Simulation summary

In experiments on GeTe (R3m), the formation enthalpy is -49.5 kJ/mol (powder, 298 K). At the BLYP level, cubic GeTe (Fm3̄m) shows an enthalpy of formation of -0.03 eV per atom.
At the r²SCAN level, Ba2Pt6AsP (R-3m) shows an enthalpy of formation of -0.80 eV per atom.
According to HSE06, CuBe4O5 (Imma) has an enthalpy of formation of -2.39 eV per atom.
According to r²SCAN, V6MnFe (P4/mmm) has an enthalpy of formation of -0.07 eV per atom.
At the r²SCAN level, V4Rh5Zn (P4/mmm) shows an enthalpy of formation of -0.43 eV per atom.
According to BLYP, brunogeierite (Fe₂GeO₄) has an enthalpy of formation of -1.30 eV per atom.
At the r²SCAN level, Ag5Au2Zn12 (C2/m) shows an enthalpy of formation of -0.06 eV per atom.
According to r²SCAN, Ca₅Ga₂As₄ (Cmce) has an enthalpy of formation of -0.98 eV per atom.
According to r2SCAN+U, NiMnV2O7 (C2) has an enthalpy of formation of -2.13 eV per atom.
According to r²SCAN, AlMo₄Se₈ (F4̄3m) has an enthalpy of formation of -0.75 eV per atom.
According to r²SCAN, InTiN2 (P-3m1) has an enthalpy of formation of -0.73 eV per atom.
At the r2SCAN+rVV10 level, 2H-TaTe₂ shows an enthalpy of formation of -0.39 eV per atom.
According to r²SCAN, CaMnS2O8 (C2/m) has an enthalpy of formation of -2.05 eV per atom.
According to r²SCAN, Ti2Si5 (P4/mbm) has an enthalpy of formation of -0.21 eV per atom.
At the r²SCAN level, Hg₅O₄Cl₂ (Ibam) shows an enthalpy of formation of -0.53 eV per atom.
At the r2SCAN+rVV10 level, SrCdGeSe₄ (Ama2) shows an enthalpy of formation of -1.05 eV per atom.
According to r²SCAN, Hf₂ZrP₂ (P4/mbm) has an enthalpy of formation of -1.22 eV per atom.
According to r2SCAN+U, Fe₁₀OF₁₉ (P1) has an enthalpy of formation of -2.48 eV per atom.
According to r2SCAN+rVV10, V₂Mo₂O₁₁ (P1) has an enthalpy of formation of -2.25 eV per atom.
At the r²SCAN level, Sc3ZnIn (Cmcm) shows an enthalpy of formation of -0.37 eV per atom.
According to r2SCAN+rVV10, W₃Ru₂Ni (P4/mmm) has an enthalpy of formation of 0.11 eV per atom.
At the r2SCAN+rVV10 level, C₁₁H₉F₂N₃O (P1̄) shows an enthalpy of formation of -0.23 eV per atom.
At the r2SCAN+rVV10 level, AgIn₁₂Bi₆ (R3̄) shows an enthalpy of formation of 0.06 eV per atom.
According to MACE-MPA-0 (machine-learned potential), TaWMo₄CuIr (Pmm2) has an enthalpy of formation of -0.03 eV per atom.
At the r²SCAN level, CrIr₃ (P6̄m2) shows an enthalpy of formation of -0.08 eV per atom.
According to HSEsol, KAg₂SbS₃ (P1̄) has an enthalpy of formation of -0.53 eV per atom.
According to LAK, Pb₃SnS₄ (C2/m) has an enthalpy of formation of -0.69 eV per atom.
According to HSE06, InSnBr₃ (R3c) has an enthalpy of formation of -0.78 eV per atom.
Experiment gives HgS (phase not stated) a formation enthalpy of -58.2 kJ/mol (298 K). According to r2SCAN+D3(BJ), NaCl-type HgS (remark: doubtful) has an enthalpy of formation of -0.12 eV per atom.
At the r²SCAN level, Sr2NiIrO6 (I4/m) shows an enthalpy of formation of -1.94 eV per atom.
At the PBEsol level, ScRu₄Ge₂ (P4₂/mnm) shows an enthalpy of formation of -0.35 eV per atom.
At the r2SCAN+D4 level, EuOs₄Sb₁₂ (Im3̄) shows an enthalpy of formation of -0.22 eV per atom.